Computed values

- rhombohedral trimethylindium (C3H9In): r2SCAN+rVV10 average atomic basin volume of indium from Bader analysis 19.6 Å³, average atomic basin volume of carbon from Bader analysis 13.6 Å³, average atomic basin volume of hydrogen from Bader analysis 7.2 Å³
- Be7Cd16PbO24 [P1], non-spin-polarized: r2SCANh ρ 6.73 g/cc
- In5NP2As2 [R3m], -2.4% biaxial strain in the (0001) plane, other dimensions held: DFT (r2SCAN) calculated electronic band gap 0.00 eV
- Zr2Ba2O5 [Imma]: DFT (r2SCAN) reflection dip wavelength λ_dip 600 nm, reflectivity at the dip 13 %
- zinc metagermanate (ZnGeO3) [C2/c]: hybrid DFT (HSE06) calculated electronic band gap 3.87 eV
- Zn2Si2PAs3 [C2], tellurium on the phosphorus site, on 1 of 4 sublattice sites: DFT (PBEsol) substitution energy 1.50 eV
- Pd2SmGe2 [I4/mmm], (101)-oriented surface, terminated by Pd over Ge: DFT (r2SCAN) work function 4.81 eV
- Pr3Zn11 [Immm]: DFT (r2SCAN) intensity reflection coefficient at 450 nm 59 %, intensity reflection coefficient at 550 nm 57 %, intensity reflection coefficient at 633 nm 60 %, intensity reflection coefficient at 650 nm 61 %
- CeTiGe [I4/mmm]: DFT (r2SCAN) maximum on-site magnetic moment 1.16 μB, μ_0M_s 0.51 T, abs((N_↑ − N_↓)/(N_↑ + N_↓)) at EF 66 %, magnetic energy difference ΔE = E_other − EFM (lowest-energy other order) 44 meV per magnetic atom
- Zn5SeS4 [I-4m2]: a hybrid's calculation of manganese's light (HSE06 ΔSCF on r2SCAN+U's structure, scaled to measurement) Mn²⁺ emission energy 2.131 eV
- KNaTeO3 [P-3]: DFT (r2SCAN) ΔEf -1.59 eV atom⁻¹
- Fe7C3 [Pnma], dilute Sb solute: DFT (r2SCAN) (remark: it replaces C) dissolution enthalpy under solute-saturated conditions 3.24 eV, change in volume on solute incorporation 22.8 Å³ per solute atom
- Fe3Ni5 [R-3m], at 2.5 GPa: DFT (PBEsol) mean density of states in a window of roughly ±0.2 eV centred on EF 0.890 states/eV per atom, spin polarisation near the Fermi level -44.79 %, maximum local spin moment 2.453 μB
- copper gallium oxide (CuGaO2) [I-42d]: DFT (PBEsol) volume 11.7 Å³/atom [measured: CuGaO2 (R-3m): volume = 11.32 Å³/atom (diffraction)]
- nitrogen (N) [P63/mmc], at a pressure of 1 GPa: HSE06+D3 average electron effective mass 1.40 mₑ
- C20H18 [C2]: r2SCAN+rVV10 shifted to the HSE06 gap real part of the refractive index for E ∥ b at 589 nm 1.79, refractive index at 589 nm at 11° to the c axis 1.81, refractive index n at 32° from [100] (λ = 589 nm) 2.13
- C18H14N2O2S2 [P21/c]: DFT (r2SCAN) band gap Eg neglecting spin-orbit coupling (r2SCAN) 2.12 eV [measured: optical gap = 2.46 eV (diffuse reflectance)]
- TiNa6I8 [R-3m]: hybrid DFT (HSE06) calculated electronic band gap 2.79 eV
- Ba2AcNbO6 [R-3]: hybrid DFT (HSE06) calculated minimum direct band gap 4.85 eV, bandgap calculated with spin–orbit coupling (SOC) 4.61 eV, calculated lowest direct energy gap with spin–orbit effects 4.65 eV
- C8H8O4Zn [P-1], hole carriers: HSE06 + SOC (remark: The holes are so heavy that they may hop rather than move in bands, which the calculation assumes) thermoelectric power (TEP) at 900 K with doping of 1e+18 per cubic centimetre 759 μV/K, thermoelectric power (TEP) at 900 K with doping of 1e+19 per cubic centimetre 560 μV/K, thermoelectric power (TEP) at 900 K with doping of 1e+20 per cubic centimetre 361 μV/K, thermoelectric power (TEP) at 900 K with doping of 1e+21 per cubic centimetre 153 μV/K
- CrAgTl2Cl6 [C2/m]: r2SCAN+U+rVV10 shifted to the HSE06 gap n∞ 2.13, ε_inf 4.52, index of refraction at 589 nm 2.24, Δn (long-wavelength limit) 0.018, birefringence Δn at 589 nm 0.026, Abbe number 11
- rhenium monosilicide (ReSi) [P213]: DFT (PBEsol) ρ 13.21 g/cc, E_compound − E_competing phases 50 meV atom⁻¹, electronic density of states at the Fermi level N(EF) 0.65 per eV per atom [measured: density = 13.04 g/cm³ (X-ray)]
- Ga12AgSc3 [P4/mmm]: DFT (r2SCAN) occupation n_4p per Ga atom 2.1, centroid of the occupied Ga 4p PDOS (EF = 0) -4.04 eV
- NiIrNa2 [R3m]: vdW-DF2 volume 20.1 Å³/atom